DFT results

With LDA, we obtain for cubic CaH6RuSr (#216) (remark: doubtful) a direction-averaged hole mass mh (harmonic mean) of 8.570 m_0. With r²SCAN, we obtain for monoclinic AsC2S3Y6 (#12) a σ_abs/V for a small spherical nanoparticle in water at λ = 400–700 nm of 11 μm²/μm³ and a σ_abs/V for a small spherical nanoparticle in water at λ = 700–1350 nm of 8.6 μm²/μm³. With r2SCAN+rVV10, we obtain for C40H26Br2 (C2) a bulk modulus B0 of 11 GPa. Calculations on rhombohedral NaTbTe2 (#166) with PBE0-1/3 yield a highest spin magnetic moment among all atomic sites of 5.929 Bohr magnetons. With r²SCAN, we obtain for orthorhombic Mg3Ni2Sc2 (#65) a mean atoms-in-molecules (AIM) basin volume for Sc of 12.3 Å^3, a mean atoms-in-molecules (AIM) basin volume for Mg of 20.5 Å^3 and a mean atoms-in-molecules (AIM) basin volume for Ni of 23.9 Å^3. Calculations on a lithium interstitial defect (Li_i) in rhombohedral Br3In (#148) with r2SCAN+rVV10 with HSE06 band edges (remark: further charges may be stable) yield a number of unpaired electrons per defect of charge +1 of 0.00 and a number of unpaired electrons per defect of charge 0 of 1. Calculations on a CsCl-type NdHg(110)/cubic ScAuSn(110) stack with r2SCAN+rVV10 yield a minimum interfacial distance of 2.85 Å and an interfacial dipole energy of -0.91 eV. With HSE06, we obtain for rhombohedral AuBi2K5 (#166) a C33 of 37.98 GPa, a C44 of 2.22 GPa and a polycrystalline Poisson's ratio ν (Hill average) of 0.331. Calculations on orthorhombic Al5PRu6(001) surface (#71) (d_slab = 18.8 Å) with HSE06 yield a calculated Eg of 0.00 eV. Calculations on tetragonal AgAlS4Zn2 (#121) with r²SCAN yield a mass fraction released as S in the first step of 4.1 %. Calculations on La2Ga5Al (Amm2) with r²SCAN yield a σ_abs/V for a small spherical nanoparticle in water at λ = 400–700 nm of 14 μm²/μm³ and a σ_abs/V for a small spherical nanoparticle in water at λ = 700–1350 nm of 3.1 μm²/μm³. With r²SCAN, we obtain for rhombohedral FHoO a frequency of the strongest IR mode of 222 cm^-1, an absolute infrared intensity of the most intense band of 543 km/mol, a total IR intensity of 1498 km/mol and a highest polar longitudinal optical phonon frequency of 588 cm^-1. Calculations on orthorhombic Br9Nb2Rb5S4 (#71) with r2SCAN+rVV10 yield a formation energy per atom of -1.51 eV atom⁻¹. With r2SCAN+U, we obtain for tetragonal K2O8V3 (#100) (remark: the magnetic order is undecided) a total magnetic moment per atom of 0.08 μB/atom. With r2SCAN+rVV10, we obtain for orthorhombic BiSb2Y3 (#71) (remark: metallic, and in good metals electrons carry most of the heat) a ratio of bulk to shear moduli (K/G) of 1.61, a speed of sound (longitudinal) of 4.20 km/s, a shear sound velocity of 2.45 km/s, a Debye velocity of 2.71 km/s, a T_Debye of 260 K and a minimum phonon thermal conductivity of 0.52 W/(m·K). Calculations on TiZrGe (Pmm2) with HSE06 (remark: doubtful: it includes the strain energy of another functional's geometry) yield a formation energy per atom of -0.64 eV atom⁻¹. With revPBE+D3, we obtain for chalcopyrite CuFeS2 (remark: D3 may have made this false) a mean atomic volume of 16.8 A^3/atom. As measured, CuFeS2 (I-42d) has a volume of 18.22 Å³/atom (diffraction). Calculations on Sr8Mg2Ga (C2/m) with r²SCAN yield a magnetic moment at the Mg site of 0.18 Bohr magnetons and a magnetic moment at the Ga site of 0.27 Bohr magnetons. Calculations on orthorhombic Se2Si (at p = 1 GPa) with HSE06+D3(BJ) yield a calculated Eg of 2.46 eV. In the lab, Se2Si (phase not stated) at ambient pressure shows a band gap of 2.4 eV. Calculations on monoclinic Au4InPd (#12) with r²SCAN yield a C46 of 10.8 GPa. Calculations on Zr4Co3Ru (Pmmm) with r²SCAN yield a principal EFG component Vzz at the Ru site of -1.50 ×10²¹ V/m², a ηQ(Ru) of 0.43, an unsigned quadrupole coupling constant (QCC) of Ru of 16.7 MHz and a position of the highest-frequency peak in the ruthenium NQR spectrum of 4.85 MHz. With r²SCAN, we obtain for Y3Ga4Al4 (Immm) an Y 4d partial density of states at the Fermi level per eV per Y atom of 0.63, a Ga 4s partial density of states at the Fermi level per eV per Ga atom of 0.047, a Ga 4p partial density of states at the Fermi level per eV per Ga atom of 0.18 and an Al 3p partial density of states at the Fermi level per eV per Al atom of 0.23. Calculations on orthorhombic La3Pd3Zn (#63) with r²SCAN yield a Re(ε) at 633 nm of -6.7 and an Im(ε) at 633 nm of 14. With HISS, we obtain for ZnYScAl (F-43m) (remark: without LO-TO splitting) a top zone-centre optical mode of 276 cm^-1.